RbLi2Sb [Fm-3m, #225] by r²SCAN → magnetic moment 0.0 μB per atom
CuFe$_3$O$_6$ [R3], compare: mixture by GGA-PBEsol → volume in PBEsol 9.10 Å³ per atom, formation energy in PBEsol -1.150 eV per atom, largest moment on an atom in PBEsol 3.12 μB
MoF$_3$ [P6$_3$/mcm] by r2SCAN+U → density 4.06 g/cm³, energy above competing phases 201 meV/atom; vs experiment: MoF3 (R-3c): density = 4.64 g/cm³
Sb$_2$OS$_2$ [Pmmn] by r2SCAN+D4 → volume 24 Å³ per atom; vs experiment: Sb2OS2 (P-1): volume = 21.36 Å³/atom (diffraction)
Ag$_2$TeI$_6$ [P-31m] by r2SCAN+D4 → density-of-states mass of the electrons 5.46 mₑ, electrons' least distance to the next band, among the states near their edge 0.00 eV, electron mass in the lightest direction 0.54 mₑ, electron mass in the heaviest direction 0.84 mₑ, electrons' distance to the next band at their edge 0.41 eV, density-of-states mass of the holes 3.84 mₑ
rock-salt ZrC [Fm-3m], at 12 GPa by PW91 → density of states within about 0.2 eV of the Fermi level 0.146 states/eV per atom
Fe2P-type MnFeP by r²SCAN → volume 11 Å³ per atom
LiBeP [P4/nmm] by HSE → theoretical band gap 1.8 eV
HgIBr [Pmmn] by r2SCAN+D4, averaged at 300 K → mean hole mass 1.06 mₑ
B1 NaBr by GGA-PBEsol → highest zone-centre vibration of the computed cell 150.3 cm⁻¹, Poisson's ratio (Hill average) 0.263, longitudinal speed of sound in a polycrystal 3.432 km/s, transverse speed of sound in a polycrystal 1.946 km/s, elastic Debye temperature 217.8 K; vs experiment: Poisson's ratio = 0.27 (single crystal, 300 K, isotropic average of handbook single-crystal elastic constants), longitudinal speed of sound = 3.357 km/s (rock salt, 298 K, Hill average of single-crystal elastic constants, ultrasonic pulse), transverse speed of sound = 1.885 km/s (298 K), Debye temperature = 225 K (rocksalt, calorimetric, low-temperature limit)
Ti$_2$Ag [I4/mmm] by GGA-PBE → theoretical band gap 0.0 eV
Fe$_5$Ir$_3$ [Im-3m] by GGA-PBE → formation energy 0.0 eV per atom
Sn3S4 [R-3m] by r2SCAN+rVV10 → magnetic moment 0.0 μB per atom
Ge$_5$Sn [I-4m2] by r²SCAN (remark: doubtful) → density of states within about 0.2 eV of the Fermi level 0.015 states/eV per atom
SrCaZnF$_6$ [Cmc2$_1$] by r²SCAN → formation energy -3.7 eV per atom
TiMoGe$_2$ [P4mm] by GGA-PBEsol → bulk modulus 166 GPa
rock-salt SrTe, -1% uniaxial strain along [001] by HSE06@PBE → theoretical band gap 2.4 eV; vs experiment: unstrained SrTe (Fm-3m): smallest direct gap = 3.6 eV (optical spectroscopy)
TaWN$_2$ [P-6m2] by r²SCAN → volume 10 Å³ per atom
RaTiO$_3$ [Amm2] by r2SCANh → magnetic moment 0.0 μB per atom
face-centered cubic Pb by r²SCAN → magnetic moment 0.0 μB per atom
GaSe [P-3m1] by r2SCAN+rVV10 → formation energy -0.7 eV per atom; vs experiment: GaSe (phase not stated): formation enthalpy = -146.4 kJ/mol (298 K)
delta-TiCu [P4/mmm] by GGA-PBEsol → elastic constant C13 126.6 GPa, elastic constant C33 209.5 GPa, elastic constant C44 90.48 GPa, Drude plasma energy (mean over directions) 6.522 eV, Drude plasma energy (in the basal plane) 6.905 eV, Drude plasma energy (along c) 5.678 eV
purple plague (AuAl$_2$) [Fm-3m] by PET-OMat-S (machine-learned potential) → lowest optical phonon at the zone centre (negative if imaginary) 203.1 cm⁻¹
SrLaBr5 [P21/c] by r2SCAN, from the elastic constants → longitudinal sound speed of a polycrystal 3.19 km/s, shear sound speed of a polycrystal 1.67 km/s, Debye temperature from the elastic constants 173 K